Compound	Symmetry	Case	measured	Method	Remark	Result
xenotime yttrium(III) phosphate	-	temperature: 300, grain: 20	-	r2SCAN meta-GGA	-	κ_L along the highest-κ direction at 300 K (r2SCAN, BTE) 22.35 W/m·K; isotopically pure average lattice thermal conductivity at 300 K (r2SCAN, BTE) 17.26 W/m·K; four-phonon contribution to the total scattering rate of heat-carrying phonons at 300 K (BTE, r2SCAN) 5 %; cutoff MFP giving half of the total lattice thermal conductivity at 300 K by the BTE with the r2SCAN meta-GGA 46.4 nm
Ta2Co2La3O12	No. 1	-	-	GGA-PBE	-	maximum local magnetic moment 2.63 μ_B; saturation magnetization 0.00 T; spin polarization ratio at the Fermi energy (absolute value) 0.0 %; magnetic energy difference ΔE = E_other − E_FM (lowest-energy other order) -16 meV per magnetic atom
zinc-blende ZnSe	-	+1% uniaxial strain parallel to [001]	unstrained ZnSe (F-43m): hole mass 0.6 m_e (density-of-states)	rSCAN	-	m_h* (harmonic average over directions) 0.277 m_0; strain-induced change in total energy 0.367 meV per atom; uniaxial stress (+ tensile, − compressive) 0.537 GPa
3R-moly disulfide	No. 160	2D sheet, N = 3 layers	-	PET-OMat-S+D3(BJ) (machine-learned potential)	-	cleavage energy 0.5 J m-2
LiRaF3	P63/mmc	-	-	HSE06 hybrid DFT	-	ε_s 16
In2TeSe2	No. 9	-	-	r2SCAN+rVV10	-	V/N 32 Å³ per atom
IrMg2BaH8	No. 47	wavelength: 633, thickness: 10	-	r2SCAN meta-GGA	-	colour coordinate b* 10; CIELAB chroma 22; α_sol (flat surface) 62 %; light transmittance τ_v of a layer of thickness 10 nm under daylight illumination 90 %; energy width of the hyperbolic regime 0.04 eV; variation of reflectance R with polarisation at 633 nm 40 points
zinc-blende boron monoarsenide	-	-	band gap 1.82 eV (cubic (zinc blende), single crystal, 300 K, UV-visible absorption)	revTPSS	-	computed E_g 1.1 eV
MnCo2Se4	No. 227	-	-	r2SCAN meta-GGA	-	density 6.15 g/cm3; energy relative to competing phases 28 meV per atom; atomization energy per atom 3.74 eV per atom
NbW	No. 221	lattice parameters set to WMo values	-	GGA-PBEsol	-	⟨d_NN⟩ 2.719 Å; average Nb-site bond length (8 nearest neighbors) 2.719 Å
cubic BaF2	Fm-3m	-	band gap 11.0 eV (cubic fluorite)	DD-r2SCANH with spin-orbit coupling	-	computed E_g 11.7 eV
Sn2Al2Ba3	No. 71	-	volume 35.41 Å³/atom (diffraction)	r2SCAN meta-GGA	-	V/N 36 Å³ per atom
AuZr2	No. 139	-	-	r2SCAN meta-GGA	-	density 9.93 g/cm3; energy relative to competing phases -2 meV per atom; atomization energy per atom 5.39 eV per atom; total DOS at the Fermi energy 0.42 per eV per atom
α-germanium(II) telluride	No. 160	-	-	PBE0@PBE	-	computed E_g (direct) 1.211 eV
anatase-type zirconium(IV) oxide	No. 141	-	-	DFT-LDA	-	lowest optical phonon frequency at Γ (imaginary shown as negative) 120.7 cm^-1
Si recoil in SiC under −1% strain	-	-	-	PBEsol with the dimer method	-	E_a (return) 1.17 eV
ScCrV2O6	P1	-	-	r2SCAN+U	-	V/N 10 Å³ per atom
AlRu2Mo	No. 225	-	-	AM05	without LO-TO splitting	highest-frequency Γ mode without LO–TO splitting 328 cm^-1
AuCu3-type Pd3La	-	-	-	r2SCAN meta-GGA	-	minimum plasma frequency over all directions 4.64 eV; largest plasma energy ħω_p along any direction 4.64 eV; √⟨v_F²⟩ 8.16 10⁵ m/s; ρλ 18.9 10⁻¹⁶ Ω m²; ρλ figure of merit along the optimum axis 18.9 10⁻¹⁶ Ω m²; ρλ along the worst axis 18.9 10⁻¹⁶ Ω m²
PrCo9Si2	I41/amd	-	-	r2SCAN meta-GGA	-	density 8.02 g/cm3; energy relative to competing phases 101 meV per atom; total DOS at the Fermi energy 0.71 per eV per atom
fcc metallic silver	-	applied [001]–[110] shear of +1.5%	unstrained Ag (Fm-3m): plasma energy 9.01 eV	GGA-PBEsol	-	average electron speed at the Fermi level 14.12 10⁵ m/s; polarization-averaged intraband plasma energy 9.197 eV; bulk resistivity × MFP, directional mean 8.365 10⁻¹⁶ Ω m²; σ_shear 0.407 GPa
zirconium titanate (ZrTiO4)	No. 109	-	ZrTiO4 (disordered (high-temperature form), Pbcn): static permittivity 42.4 (ceramic, at 8.3 GHz, 94% dense, quenched, cation-disordered)	GGA-PBEsol	-	ε_s 231
NbTa2N3	No. 174	-	-	GGA-PBE	-	computed E_g 0.0 eV
RbMnSbSe3	Cmc21	-	-	r2SCAN+rVV10	-	density 4.77 g/cm3; energy relative to competing phases 41 meV per atom; atomization energy per atom 3.36 eV per atom
Al2CuLi	No. 225	-	-	GGA-PBE	-	density 3.74 g/cm3; energy relative to competing phases 7 meV per atom; atomization energy per atom 3.19 eV per atom; total DOS at the Fermi energy 0.22 per eV per atom
marcasite-type RuAs2	Pnnm	+1% biaxial strain in the (001) plane	unstrained RuAs2 (Pnnm): volume 16.61 Å³/atom (diffraction)	PET-MAD-S 1.6 (machine-learned potential)	-	V/N 17 Å³ per atom
SnHfS2Te2	-	2D sheet	-	r2SCAN meta-GGA	-	DOS within ~0.2 eV of E_F 0.237 states/eV per atom
LaNiZnSi2	I-4m2	-	-	r2SCAN meta-GGA	-	V/N 17 Å³ per atom
Fe7O9F3	No. 1	-	-	r2SCAN+U	-	density 4.94 g/cm3
Al2ZnAs4	No. 33	-	-	HSE06 hybrid DFT	-	computed E_g 1.9 eV
La4N2Se3	C2/c	-	-	GGA-PBE	-	E_f -1.9 eV per atom
Tl3SbTe4	No. 217	-	-	r2SCAN+rVV10	-	density 7.52 g/cm3; energy relative to competing phases 55 meV per atom; atomization energy per atom 2.69 eV per atom